DFT results

intermetallic ScMnGa (Imma) | r2SCAN | resistivity times mean free path along worst axis: 16.0 ×10⁻¹⁶ Ω m²
AgTc in contact with a-HfO2 | r2SCAN (remark: a learned potential made the glass) | work function of the parted electrode: 4.124 eV | unrelaxed work of separation: 0.693 J/m²
LuMoO4Cl (P-1) | r2SCAN (remark: without LO-TO splitting) | top optical phonon: 968 cm-1
F-43m InAs(110) on Cmcm BaPdS2(110) | r2SCAN+rVV10 with HSE06 band edges | valence offset (film less substrate): 0.462 eV | conduction offset (film less substrate): -0.450 eV
NaHg2AcF8 (sodium mercury actinium fluoride) (P2/m) | r2SCAN | mean Bader charge (Na): 0.92 e | mean Bader charge (Hg): 1.35 e | mean Bader charge (Ac): 2.48 e | mean Bader charge (F): -0.76 e
intermetallic NiPdPtCu (I-4m2) | r2SCAN + SOC | orbital moments (spins along c, Ni): 0.076 μB | orbital moments (spins along c, Pt): 0.090 μB | orbital moments (spins along c, Cu): -0.003 μB
Cr2Co5Ni4 (C2/m) | r2SCAN | mean Bader charge (Cr): 0.72 e | mean Bader charge (Co): -0.05 e | mean Bader charge (Ni): -0.29 e
RbBe2F5 (rubidium beryllium fluoride) (C2), +4.5% [010]/[100] shear strain | r2SCAN+D4 | lowest optical phonon at the zone centre (negative if imaginary): 60.73 cm⁻¹ | mean electronic relative permittivity: 1.855 | long-wavelength refractive index (mean over directions): 1.362; vs measured: unstrained RbBe2F5 (phase not stated): refractive index = 1.332 (mean index)
MgMo4AlC2 (magnesium molybdenum aluminum carbide) (P-6m2) | r2SCAN | density: 6.918 g/cm³ | mean distance to the nearest neighbour: 2.297 Å | lattice constant a: 3.037 Å | lattice constant c: 13.79 Å | mean distance from the Mo site to its 3 nearest neighbours: 2.109 Å
beta-TeO2 (Pbca) | DD-r2SCANH | calculated band gap: 4.10 eV; vs measured: optical gap = 3.7 eV (optical absorption)
Sr2Bi2O5 (P21/m), (100) surface, ending in O over Bi, from the bulk band edges | r2SCAN | surface ionization energy: 5.22 eV
Sc2Fe2GeSiC (Cm) | r2SCAN | states at the Fermi level: 0.39 per eV per atom
intermetallic TiTaCuAu (P4mm) | r2SCAN | mean interband ε2 from 800 to 2500 nm: 27
Mg2SnVO6 (magnesium tin vanadium oxide) (P1) | r2SCAN+U | switching barrier upper bound: 99.4 meV/atom
Sc4Ni2RhIn (R-3m) | r2SCAN | permittivity at 633 nm (ε1): 0.59 | permittivity at 633 nm (ε2): 12
In3AsTe3 (Cm), p-type conduction | HSE06 + SOC | Seebeck coefficient at 900 K (doping 1e+18 per cm³): -106 μV/K | Seebeck coefficient at 900 K (doping 1e+19 per cm³): 287 μV/K | Seebeck coefficient at 900 K (doping 1e+20 per cm³): 230 μV/K | Seebeck coefficient at 900 K (doping 1e+21 per cm³): 66 μV/K
CaAg2AlS4 (I-42m) | r2SCAN | bulk modulus: 59 GPa
CdAlAsTe (R3m) | r2SCAN | electronic permittivity by r2SCAN: 8.65
PdTe (palladium telluride) (R3m) | r2SCAN (remark: metallic, and in good metals electrons carry most of the heat) | bulk over shear modulus: 2.86 | longitudinal sound speed: 3.90 km/s | transverse sound speed: 1.90 km/s | mean sound speed: 2.14 km/s | Debye temperature: 225 K | minimum lattice thermal conductivity: 0.53 W/(m K); vs measured: PdTe (NiAs-type hexagonal, P63/mmc): Debye temperature = 213 K (single crystal, calorimetric, low-temperature specific heat)
Ba2YNbO6 (barium yttrium niobium oxide) (I4/m) | r2SCAN | net moment: 0.00 μB/atom
monoclinic HfO2 (P21/c), magnesium–fluorine complex (Mg(Hf)–F(O)) | r2SCAN (remark: the host may rearrange around F_O–Mg_Hf(+1)) | transition level above valence band (+1/-1): 0.24 eV
InAl3(BO3)4 (R32), electron carriers | HSE06 + SOC | Seebeck coefficient at 900 K (doping 1e+18 per cm³): -565 μV/K | Seebeck coefficient at 900 K (doping 1e+19 per cm³): -368 μV/K | Seebeck coefficient at 900 K (doping 1e+20 per cm³): -182 μV/K | Seebeck coefficient at 900 K (doping 1e+21 per cm³): -53 μV/K
AgAu6In (Amm2) | r2SCAN | energy of formation: -0.08 eV/atom
Nb5O7 (niobium oxide) (P4/mmm) | r2SCAN | net moment: 0.00 μB/atom
LuInF6 (lutetium indium fluoride) (R-3), (10-14) surface plane | r2SCAN | surface energy: 0.89 J/m2
intermetallic ZrTi3Ir4 (P4/mmm) | r2SCAN | resistivity times mean free path along worst axis: 19.5 ×10⁻¹⁶ Ω m²
P63/mmc AuSn(10-11) on F-43m ZnTe(100) | r2SCAN+rVV10 | shortest distance across: 2.56 Å
CoSn2 (101) [I4/mcm]/Cu2HgSiSe4 (010) [Pmn21] contact | r2SCAN+rVV10 with HSE06 band edges (remark: this method failed a lab check: a barrier's change between two metals on one substrate) | electron barrier: -0.04 eV | hole barrier: 1.08 eV
RbFe2Cl8 (rubidium iron chloride) (C2/m) | r2SCAN+U+rVV10 | net moment: 0.00 μB/atom
intermetallic Sr2In3Sn3 (Pmmm) | r2SCAN | states at the Fermi level per eV per atom of its element (Sr 4d): 0.36 | states at the Fermi level per eV per atom of its element (In 5s): 0.098 | states at the Fermi level per eV per atom of its element (In 5p): 0.33 | states at the Fermi level per eV per atom of its element (Sn 5s): 0.067 | states at the Fermi level per eV per atom of its element (Sn 5p): 0.44
Mn4Nb2O9 (manganese niobium oxide) (P-3c1) | r2SCAN+U | highest mode slope: 2.3 cm-1/GPa | highest mode Gruneisen parameter: 0.47 | least Gruneisen parameter of modes from 50 cm-1: 0.05 | bulk modulus: 154 GPa; vs measured: bulk modulus = 145.9 GPa (powder, high-pressure synchrotron XRD)
La2Ni3CuSi4 (P-4m2) | r2SCAN | unscreened plasma energy of free electrons: 4.57 eV | least unscreened plasma energy over polarisations: 3.49 eV | lowest plasmon: 15.32 eV | plasmonic quality −ε1/ε2 at 633 nm: 0.03 | sunlight absorbed by an opaque piece: 45 % | daylight through a 10 nm film: 36 %